With r2SCAN, we obtain for RbLuO$_2$ [R-3m, No. 166] a cell volume per atom of 16 Å^3/atom. Experimentally, RbLuO2 (R-3m) has a volume of 15.98 Å³/atom (diffraction). With r²SCAN+U, we obtain for Ca11CuCo8Ge12O48 [C2] a calculated density of 4.86 g cm⁻³ and an energy above the convex hull of competing phases of 22 meV/atom. Calculations on MnNiIr$_2$ [I-4m2, No. 119] with r2SCAN yield a NN Mn–Ir separation of 2.61 angstrom and a NN Ni–Ir separation of 2.61 angstrom. Calculations on NbCd$_8$Zn$_7$Si$_{16}$P$_{32}$ [C2, No. 5] with r2SCAN yield a magnetic moment per atom of 0.0 μB/atom. With r²SCAN+D3(BJ), we obtain for titanium diselenide [R-3m, No. 166] a calculated density of 5.074 g cm⁻³, a mean nearest-neighbour distance of 2.547 angstrom, a cell length a of 3.533 angstrom, a length of lattice vector c of 18.69 angstrom and a mean distance between the titanium site and the 6 closest atoms of 2.547 angstrom. As measured, TiSe2 (hexagonal, P-3m1) has a density of 5.26 g/cm³. Calculations on Ba$_2$GaAl$_2$ [C2/m, No. 12] with r2SCAN yield an incompressibility of 31 GPa. With r2SCAN, we obtain for antifluorite Rh$_2$As a mean CLTE (1000 K) of 9.1 10⁻⁶/K and a mean CLTE (1300 K) of 9.2 10⁻⁶/K. With r²SCAN+U+rVV10, we obtain for CoH$_2$Br$_2$ [C2/m, No. 12] an intralayer hole effective mass of 1.6 m_e, a hole DOS effective mass of 5.1 m_e, an effective density of states for holes at T = 300 K of 2.9e+20 cm^-3, a spacing between the uppermost valence band and the next one of like spin of 0.00 eV and a separation of the valence-band edges of the two spin channels of 0.51 eV. Calculations on Ba$_2$Zn$_2$O$_2$TeSe [P3m1, No. 156] with r2SCAN yield a highest infrared-active longitudinal optical mode frequency of 586 cm^-1. With r2SCAN, we obtain for Ti3Mg on amorphous ZrO2 (remark: a learned potential made the glass; this method failed a lab check: effective work function on HfO₂) a WF_eff of 3.61 eV. Calculations on ZnCrPa$_2$O$_8$ [C2/m, No. 12] with HSE06 yield a calculated minimum direct band gap of 2.36 eV and a calculated band gap including spin-orbit coupling of 2.22 eV. Calculations on ScRhPtIn [I-4m2, No. 119] with r2SCAN yield a Re ε$_r$ at 633 nm wavelength of -0.30 and an optical dielectric constant (imaginary part, 633 nm) of 19.